DFT results

Measurements on unstrained TiO2 (Pnma) find a volume of 11.43 Å³/atom (diffraction). With HSE06, we obtain for ramsdellite-type TiO2 (-1.2% uniaxial strain along [001]) a mean atomic volume of 11.3 Å³ per atom.

With r²SCAN, we obtain for tetragonal Ir6NiMn (space group #123) a ΔEf of -0.08 eV atom⁻¹.